Computed values

Crystal  Symmetry  Case  Functional  Minimum direct G0W0 band gap (HSE06 starting point) [eV]  Minimum direct gap minus fundamental gap (G0W0 on HSE06) [eV]  lab value
Ba₂PtH₆  Cmce, No. 64  -  G0W0 from HSE06  3.35  0.04  -
HgCd4Te5  R3m  start: HSE06  G0W0 from HSE06  1.31  0.00  HgCd4Te5 (alloy, F-43m): band gap = 1.05 eV (300 K, optical transmission)
AgAl3As2Se2  P-4m2  -  G0W0 from HSE06  2.61  0.00  -
KTlBiF₆  P31c, No. 159  -  G0W0 from HSE06  6.12  0.10  -
PbGa₄O₇  Pmn2₁, No. 31  -  G0W0 from HSE06  6.38  0.62  -